In the lab, TiO2 (P42/mnm) shows a volume of 10.39 Å³/atom (300 K, diffraction).
Q: What does r2SCAN give for tetragonal TiO₂ in I4/mmm, No. 139?
A: The cell volume per atom is 11.9 Å^3/atom.

Task: estimate the PBEsol result for ScTa3 in P63/mmc.
Answer: cell volume per atom 19.1 Å^3/atom

Task: estimate the PBEsol result for In3Au4Zn in P4/mmm.
Answer: cell volume per atom 18.7 Å^3/atom

Task: estimate the PBEsol result for tetragonal Al₃Zr₅ in I4/mcm, No. 140.
Answer: cell volume per atom 20.0 Å^3/atom

Q: What does r2SCAN give for triclinic Rh₆Ni₂Cr₃ in P-1, No. 2?
A: The cell volume per atom is 13.1 Å^3/atom.

Q: What does r2SCAN give for monoclinic HgZnPt₂Hf₂ in C2/m, No. 12 (ε_biax = +0.8% in the (001) plane)?
A: The cell volume per atom is 18.0 Å^3/atom.

Q: What does r2SCAN give for hexagonal Zr₅Hf in P6/mmm, No. 191?
A: The cell volume per atom is 22.9 Å^3/atom.

Q: What does r2SCAN+D3(BJ) give for trigonal Cr₂S₃Se in P3m1, No. 156?
A: The cell volume per atom is 16.9 Å^3/atom.

Task: estimate the r2SCAN+rVV10 result for Ca3In5Br12 in P-62m.
Answer: cell volume per atom 31.4 Å^3/atom

Task: estimate the PBEsol result for Zr2PdIrCu2In2 in P-4m2.
Answer: cell volume per atom 16.7 Å^3/atom

Task: estimate the r2SCAN+rVV10 result for tetragonal InTl₃Br₄ in I4/mmm, No. 139.
Answer: cell volume per atom 35.8 Å^3/atom

Q: What does SOGGA give for rhombohedral Cd₂SSe in R-3m, No. 166?
A: The cell volume per atom is 20.7 Å^3/atom.